DFT results

[G0W0 with the Wannier-Mott model (from r²SCAN)] TiSn2O4 (space group P4_2/mbc) (remark: with the binding by the Wannier-Mott model): calculated G0W0+BSE optical gap = 2.28 eV, G0W0-BSE energy of the first direct exciton = 2.31 eV; vs experiment: band gap 1.5 eV (powder, surface photovoltage spectroscopy)